First-principles data

* MoVTiB7 (space group R-3m, #166): r2SCAN density 5.44 g/cm³, energy above competing phases 16 meV/atom, states at Fermi level 0.25 per eV per atom
* Al3BP4O16 (space group I-4, #82): r2SCAN electronic permittivity by r2SCAN 2.21
* AlMnBO4 (space group Pnma, #62): r²SCAN+U density 4.00 g/cm³, energy above competing phases -1 meV/atom
* Cs3Au(CN)2 (space group P-3m1): r2SCAN volume 29.1 Å³ per atom
* hexagonal TiBaS3 (space group P63/mmc, #194): r2SCAN density 4.02 g/cm³, energy above competing phases 14 meV/atom, cohesive energy 5.04 eV/atom
* TaP (space group I41md, #109): PET-OMAD-S (machine-learned potential) lowest optical phonon at the zone centre (negative if imaginary) 134.4 cm⁻¹
* Cr3Mn2LiO8 (space group R3m, #160): PBE+U volume 10.8 Å³ per atom
* Bi2O2(CN2) (space group Cmce): r²SCAN+rVV10 lowest optical vibration at Γ -51 cm⁻¹, highest vibration at Γ, with the longitudinal shift 2044 cm⁻¹
* B11 AgTi: LDA volume 16.0 Å³ per atom [lab value: AgTi (P4/mmm): volume = 17.17 Å³/atom (diffraction)]
* CdGaAsS (space group R3m): r2SCAN net moment 0.00 μB per atom
* ZrHfC (space group R3m, #160): vdW-DF-cx resistivity times mean free path, ρλ (in the basal plane) 12.99 10⁻¹⁶ Ω m², resistivity times mean free path, ρλ (along c) 19.70 10⁻¹⁶ Ω m²
* CdMnOF2 (space group I212121): r2SCAN largest atomic moment 4.04 μB, magnetisation 0.00 T, lead of parallel spins over the best other order -51 meV per magnetic atom